Simulation summary

Task: estimate the WC result for LiSr$_3$ (Pm$\bar{3}$m, #221).
Answer: DOS within ~0.4 eV of E$_F$ 1.074 states/eV per atom

Q: What does r²SCAN-L give for VCuO$_3$ (Im$\bar{3}$, #204)?
A: The DOS within ~0.4 eV of E$_F$ is 0.550 states/eV per atom.

Q: What does PBEsol give for an In-for-Pd substitution in Sn$_3$Ag$_5$Au$_3$Pd (P3m1, #156) (1 of 4 replaced)?
A: The DOS within ~0.4 eV of E$_F$ is 0.332 states/eV per atom.

Q: What does r²SCAN+rVV10 give for C$_{12}$H$_{12}$Br$_4$CuN$_2$ (P$\bar{1}$, #2) ((100) plane strained biaxially by +0.8%) (remark: doubtful: a missing or small moment may come from starting with too little spin, or none)?
A: The DOS within ~0.4 eV of E$_F$ is 0.085 states/eV per atom.

Q: What does PBEsol give for Ga$_2$Au$_3$PtMg$_4$ (C2, #5)?
A: The DOS within ~0.4 eV of E$_F$ is 0.325 states/eV per atom, the maximum phonon frequency at Γ (simulation cell) is 283.7 cm^-1 and the excess enthalpy over a mechanical mixture of Immm Mg$_2$Pt$_2$Ga and Immm Mg$_2$Au$_2$Ga is -0.739 meV per atom.

Q: What does HISS give for a W-for-Nb substitution in PdNb$_2$ (Fmmm, #69) (1 of 18 replaced)?
A: The DOS within ~0.4 eV of E$_F$ is 0.539 states/eV per atom.

Task: estimate the r2SCAN result for a neutral W vacancy in Zn$_4$WHf (F$\bar{4}$3m, #216) (24-site supercell) (remark: doubtful: the average over energy may be far from the value at the Fermi level itself, and can even change the other way).
Answer: DOS within ~0.4 eV of E$_F$ 0.486 states/eV per atom

Task: estimate the BEEF-vdW result for Pt$_3$B (P222$_1$, #17).
Answer: DOS within ~0.4 eV of E$_F$ 0.468 states/eV per atom

Task: estimate the PBEsol result for a Zn-for-Ge substitution (4-fold site) in IrTi$_2$Ge$_2$ (C2/m, #12) (1 of 12 replaced).
Answer: DOS within ~0.4 eV of E$_F$ 0.663 states/eV per atom

Task: estimate the PBEsol result for Ni$_7$V (P$\bar{6}$m2, #187).
Answer: DOS within ~0.4 eV of E$_F$ 1.589 states/eV per atom

Task: estimate the optB88-vdW result for tantalum (Im$\bar{3}$m, #229).
Answer: DOS within ~0.4 eV of E$_F$ 1.390 states/eV per atom, G$_H$ 57.21 GPa, Young's modulus E in the Hill approximation 156.5 GPa, C$_{11}$ 260.9 GPa, C$_{12}$ 165.2 GPa and C$_{44}$ 64.43 GPa
In experiments on Ta (Im-3m), the shear modulus is 68.9 GPa (fiber), the Young's modulus is 186 GPa (bulk), the C11 is 260.2 GPa (bcc, 298 K), the C12 is 161 GPa (single crystal, 300 K) and the C44 is 82.5 GPa (at 25 °C, by ultrasonic pulse superposition, on a single crystal).

Q: What does r2SCAN give for Ti$_5$Sc (P$\bar{6}$2m, #189)?
A: The DOS within ~0.4 eV of E$_F$ is 1.058 states/eV per atom.

Q: What does LDA give for In$_2$Ag$_2$Se$_3$S (Pm, #6)?
A: The DOS within ~0.4 eV of E$_F$ is 0.085 states/eV per atom.

Q: What does vdW-DF2 give for ordered Hf$_{0.25}$Ti$_{0.75}$Se$_2$ (C2/m, #12)?
A: The DOS within ~0.4 eV of E$_F$ is 0.290 states/eV per atom.

Task: estimate the r2SCAN result for Ni$_3$Ca$_2$As$_4$ (P4mm, #99).
Answer: DOS within ~0.4 eV of E$_F$ 0.521 states/eV per atom

Q: What does BEEF-vdW give for CoLa$_2$Ge$_2$ (C2/m, #12)?
A: The DOS within ~0.4 eV of E$_F$ is 0.846 states/eV per atom.

Task: estimate the PBEsol result for a Sn-for-Al substitution in AlGa$_4$Rh (I4/mcm, #140) (1 of 4 replaced).
Answer: DOS within ~0.4 eV of E$_F$ 0.354 states/eV per atom

Task: estimate the vdW-DF3-opt1 result for GeIn$_4$STe$_6$ (P$\bar{3}$m1, #164).
Answer: DOS within ~0.4 eV of E$_F$ 0.372 states/eV per atom

Q: What does r2SCAN give for a S-for-Se substitution (site 4 of 4) in MoTiSe$_2$Te$_2$ (P3m1, #156) (1 of 12 replaced)?
A: The DOS within ~0.4 eV of E$_F$ is 0.419 states/eV per atom.

Task: estimate the HSE06 result for a neutral Ba vacancy in ordered Ba$_{0.5}$Sr$_{0.5}$Mg$_2$ (F$\bar{4}$3m, #216) (24-site supercell).
Answer: DOS within ~0.4 eV of E$_F$ 0.725 states/eV per atom

Q: What does optB86b-vdW give for a neutral Ir vacancy (4-fold site) in CaIr2Sn2 (P4/nmm) (30-atom cell)?
A: The DOS within ~0.4 eV of E$_F$ is 0.514 states/eV per atom.

Q: What does PBEsol give for CoLaSiP (P4/nmm, #129)?
A: The DOS within ~0.4 eV of E$_F$ is 0.566 states/eV per atom, the degree of spin polarisation around E$_F$ is 11.86 % and the largest on-site spin moment is 0.374 μB.

Task: estimate the PBEsol result for RuMnNb$_4$ (Pmmn, #59).
Answer: DOS within ~0.4 eV of E$_F$ 0.741 states/eV per atom

Q: What does r2SCAN give for Te substituting for S (site 2 of 3) in Ta2PdS6 (C2/m) (1 in 18)?
A: The DOS within ~0.4 eV of E$_F$ is 0.103 states/eV per atom.

Task: estimate the LDA result for SrNiPdGaSi (Pma2).
Answer: DOS within ~0.4 eV of E$_F$ 0.602 states/eV per atom

Task: estimate the PBEsol result for N substituting for S (3-fold site) in Hf5S8 (R-3m) (1 in 16).
Answer: DOS within ~0.4 eV of E$_F$ 0.284 states/eV per atom